Calculated properties

Calculations on CuAgAl in I4mm, No. 107 with DFT (r2SCAN) yield a volume of 14.3 A^3/atom.

With vdW-DF-cx, we obtain for TlNO3 in R3m, No. 160 (remark: doubtful: it relaxed to a cell whose proportions differ from the given one's by over 8%) a volume of 16.4 A^3/atom. As measured, TlNO3 (Pnma) has a volume of 15.61 Å³/atom (300 K, diffraction).

Calculations on AlB2-type ScB2 (under biaxial strain of +1.6% in the (0001) plane) with DFT (r2SCAN) yield a volume of 10.3 A^3/atom. As measured, unstrained ScB2 (P6/mmm) has a volume of 10.08 Å³/atom (diffraction).

With SevenNet-l3i5 (machine-learned potential), we obtain for Hf4CN3 in Cmmm a volume of 11.9 A^3/atom.

Calculations on Li2PbTeO6 in R3, No. 146 with r2SCAN+rVV10 yield a volume of 10.8 A^3/atom.

With r2SCAN+U, we obtain for PbBi2Fe2TiO9 in Cmm2 a volume of 13.4 A^3/atom.

Calculations on TlIn4I2Br3 in Imm2, No. 44 with GAM yield a volume of 44.0 A^3/atom.

Calculations on CuPN2 in I-42d, No. 122 with DFT (r2SCAN) yield a volume of 9.6 A^3/atom.

With DFT (r2SCAN), we obtain for NaNbB4 in P6/mmm, No. 191 a volume of 10.3 A^3/atom.

With DFT (r2SCAN), we obtain for LaCuTeS in P21/c, No. 14 a volume of 23.8 A^3/atom. In experiments on LaCuTeS (P21/c), the volume is 23.46 Å³/atom (153 K, diffraction).

Calculations on Pd2In3 in P-3m1 with vdW-DF-cx yield a volume of 19.7 A^3/atom.

With DFT (r2SCAN), we obtain for CsAg2F7 in C2/c, No. 15 a volume of 17.7 A^3/atom.

With r2SCAN+rVV10, we obtain for Pt3Te8 in R-3, No. 148 a volume of 25.1 A^3/atom.

Calculations on K4UO2(CO3)3 in C2/c, No. 15 with DFT (r2SCAN) yield a volume of 15.1 A^3/atom. As measured, it has a volume of 15.06 Å³/atom (diffraction).

With DFT-LDA, we obtain for ZrSSe in Pnma a volume of 20.4 A^3/atom.

Calculations on NbAl2 in I4/mmm, No. 139 with DFT (PBEsol) yield a volume of 16.1 A^3/atom.